{"formula": "Mg4IrPd", "sg": "I422", "xc": "revTPSS", "calculated band gap [eV]": 0.00}
{"formula": "AgF6NiY", "sg": "P-31c", "xc": "r2SCAN+U", "Ag 4d electron count per atom (filled states)": 10, "VBM-referenced center of mass of the occupied Ag 4d partial DOS [eV]": -0.58, "Y 4d electron count per atom (filled states)": 0.9, "VBM-referenced center of mass of the occupied Y 4d partial DOS [eV]": -4.72, "Ni 3d electron count per atom (filled states)": 8.1, "VBM-referenced center of mass of the occupied Ni 3d partial DOS [eV]": -2.85}
{"formula": "CuIrMg3PdY3", "sg": "P-6", "xc": "r2SCAN meta-GGA", "L*": 81, "CIELAB a* (+ red, − green)": 1, "CIE 1976 b* coordinate": 4}
{"formula": "Ba2CaRuO6", "sg": "Fm-3m", "xc": "DFT (PBEsol)", "remark": "not the ground state", "magnetic moment [μB per atom]": 0.19}
{"formula": "FeLa4Sn", "sg": "Immm", "xc": "r2SCAN meta-GGA", "density of states at the Fermi energy including spin-orbit interaction [per eV per atom]": 0.85}
{"formula": "O4RhScZn", "sg": "Imma", "case": "CB electrons", "xc": "HSE06 + spin-orbit coupling", "maximum PF/τ at 300 K [×10¹⁰ W/(m K² s)]": 8.8, "maximum PF/τ at 600 K [×10¹⁰ W/(m K² s)]": 26, "maximum PF/τ at 900 K [×10¹⁰ W/(m K² s)]": 46}
{"formula": "F4NaTi", "sg": "Pbcn", "xc": "r2SCAN+U", "atomic volume [Å3/atom]": 13.2, "lab value": "volume = 13.21 Å³/atom (diffraction)"}
{"formula": "C8H12ClN3O", "sg": "P-1", "xc": "r2SCAN+rVV10", "CBM effective mass [m0]": 6.50}
{"formula": "BaF6IrNa", "sg": "P312", "xc": "r2SCAN meta-GGA", "CBM effective mass [m0]": 6.80}
{"formula": "MgS3Sr2", "sg": "P-3m1", "xc": "TASK", "calculated band gap [eV]": 3.94}
{"formula": "ZnS", "sg": "F-43m", "case": "temperature: 300", "xc": "Boltzmann equation in PET-MAD, on a structure that the potential relaxed and DFT didn't", "average κL at 300 K (MLIP, BTE) [W/m·K]": 44.33, "MLIP-BTE lattice thermal conductivity κL in the best-conducting direction at 300 K [W/m·K]": 44.33, "smallest eigenvalue of κ_lat (ML potential, phonon BTE, T = 300 K) [W/m·K]": 44.33, "κL anisotropy (max/min) at 300 K from the phonon BTE with an ML potential": 1.00, "mean phonon thermal conductivity κph at 300 K for isotopically pure material (Boltzmann transport, machine-learned force field) [W/m·K]": 50.85, "mean ratio of phonon linewidth to phonon frequency at 300 K from the Boltzmann equation with MLIP force constants [%]": 1.84, "lab value": "thermal conductivity = 27 W/(m K) (300 K)"}
{"formula": "C15H17NO3", "sg": "P21", "xc": "HSE06 hybrid DFT", "calculated band gap [eV]": 5.31}
{"formula": "Al2CrFe5", "sg": "I4/mmm", "case": "uniaxial strain ε = -1.2% along [001]", "xc": "MS1", "magnetic moment [μB per atom]": 0.55}
{"formula": "V2GaC(0001) on top of Pd4Se(100)", "xc": "r2SCAN+rVV10", "ideal work of separation (W_sep) [J m-2]": 4.95, "minimum interfacial distance [Å]": 2.56, "work function of V2GaC minus that of Pd4Se [eV]": -0.05}
{"formula": "silicon", "case": "complex formed by substitutional phosphorus and substitutional zinc (PSi–ZnSi)", "xc": "r2SCAN meta-GGA", "remark": "at or just beyond a band edge in HSE06", "donor level (1+/0) above Ev [eV]": -0.10}
{"formula": "Ba2Cu3O8Pb2Y", "sg": "P222_1", "xc": "r2SCAN+U", "distance to the convex hull [meV atom⁻¹]": 0.0, "crystal density [g/cm^3]": 7.42, "formation energy E_f calculated with spin–orbit coupling (SOC) [eV per atom]": -1.949}
{"formula": "Ti5Sn3/GaSb(001)", "xc": "r2SCAN meta-GGA", "interfacial energy [J m-2]": 0.30}
{"formula": "ordered GeTe0.875Se0.125", "sg": "R3m", "xc": "r2SCAN+rVV10", "avg. Bader charge (Ge) [e]": 0.43, "avg. Bader charge (Te) [e]": -0.40, "avg. Bader charge (Se) [e]": -0.67}
{"formula": "ordered Sn2.5Ge0.5C2", "sg": "I-4", "xc": "DFT-LDA", "calculated smallest valence-to-conduction band gap at the same k-point [eV]": 1.375}
{"formula": "RbMgAsI6", "sg": "P312", "case": "I vacancy", "xc": "HSE06 hybrid DFT", "donor level (1+/0) above Ev [eV]": 1.69, "donor level (1+/0) below Ec [eV]": 1.53, "acceptor level (0/1-) above Ev [eV]": 2.27, "acceptor level (0/1-) below Ec [eV]": 0.95}
{"formula": "Na2Be4(B2O5)(BO3)2", "sg": "P1", "xc": "B3LYP", "calculated band gap [eV]": 7.07}
{"formula": "Ga10Si2O19", "sg": "Cmc21", "xc": "r2SCAN meta-GGA", "density-of-states mass of conduction electrons [m0]": 0.34, "conduction-band effective DOS at 300 K [cm⁻³]": 5e+18, "ΔE to next CB [eV]": 0.82, "effective mass (holes) [m0]": 22, "mdh* [m0]": 12, "Nv at 300 K [cm⁻³]": 1e+21}
{"formula": "Sr2IrNbO6", "sg": "C2/m", "case": "electrons", "xc": "r2SCAN + spin-orbit coupling", "maximum PF/τ at 300 K [×10¹⁰ W/(m K² s)]": 24, "maximum PF/τ at 600 K [×10¹⁰ W/(m K² s)]": 47, "maximum PF/τ at 900 K [×10¹⁰ W/(m K² s)]": 65}
{"formula": "Sn5TeSe4", "sg": "I4", "case": "(110) surface, ending in half a plane of SnTe over SnSe, from the bulk band edges", "xc": "r2SCAN+rVV10", "CBM depth below vacuum [eV]": 3.97}